{"formula": "La2 O5 S2 Zr2", "sg": "I4/mmm, No. 139", "xc": "DD-RSH-CAM with spin-orbit coupling", "calculated band gap [eV]": 3.8}
{"formula": "As1 Te2 Y3", "sg": "Immm, No. 71", "xc": "HSE06", "calculated band gap [eV]": 0.0}
{"formula": "Be2 Cd2 Hg1 Se5", "sg": "R3m, No. 160", "xc": "RS-DDH", "calculated band gap [eV]": 1.4}
{"formula": "Mn1 O1 P1 Si1", "sg": "Pmc2_1, No. 26", "xc": "r²SCAN", "calculated band gap [eV]": 0.0}
{"formula": "copper(II) oxysulfate", "sg": "C2/m, No. 12", "xc": "HSE06", "calculated band gap [eV]": 3.5}
{"formula": "Ba1 La3 Se4", "sg": "P6_3/mmc, No. 194", "xc": "HSE06", "calculated band gap [eV]": 0.0}
{"formula": "ZnO", "sg": "P63/mmc", "xc": "HSE06", "calculated band gap [eV]": 2.5, "experimental value": "ZnO (P63mc): band gap = 3.37 eV (powder, 10 K, photoluminescence)"}
{"formula": "delafossite copper indium oxide", "sg": "R-3m, No. 166", "case": "+1% uniaxial strain along [0001]", "xc": "mBJ", "calculated band gap [eV]": 0.6}
{"formula": "B4 Li1 Ti1", "sg": "P6/mmm, No. 191", "xc": "r²SCAN", "calculated band gap [eV]": 0.0}
{"formula": "Mo13 N24", "sg": "R-3m, No. 166", "xc": "r2SCAN+rVV10", "calculated band gap [eV]": 0.0}
{"formula": "Ag2 Co2 Cu3", "sg": "I4mm, No. 107", "xc": "r2SCAN+rVV10", "calculated band gap [eV]": 0.0}
{"formula": "H6 K2 O6 Pt1", "sg": "P-3, No. 147", "xc": "HSE06", "calculated band gap [eV]": 4.5}
{"formula": "Bi2 Sn1 Te4", "sg": "R-3m, No. 166", "xc": "HSE06+D3", "calculated band gap [eV]": 0.7}
{"formula": "Ag1 Bi1 Ca1", "sg": "P6_3mc, No. 186", "case": "at 6 GPa", "xc": "LDA+SOC", "calculated band gap [eV]": 0.0}
{"formula": "H1 Rh1 S2", "sg": "Pmn2_1, No. 31", "case": "+0.8% biaxial strain in the (010) plane", "xc": "HSE06+D3", "calculated band gap [eV]": 1.4}
{"formula": "NaAlSe2", "sg": "I-42d", "case": "+1.6% uniaxial strain along [110]", "xc": "DD-PBE0", "calculated band gap [eV]": 4.2}